Simulation summary

According to r²SCAN+rVV10, orthorhombic TaF5 in Pnma has an energy above the convex hull of 28 meV atom⁻¹, a cohesive energy (E_coh) of 5.59 eV atom⁻¹, a D_calc of 4.94 g cm⁻³ and a SOC-corrected formation energy of -3.457 eV atom⁻¹. Measurements on TaF5 (C2/m) find a formation enthalpy of -1903 kJ/mol (at 298 K). Measurements on TaF5 (monoclinic, C2/m) find a density of 5.1 g/cm³.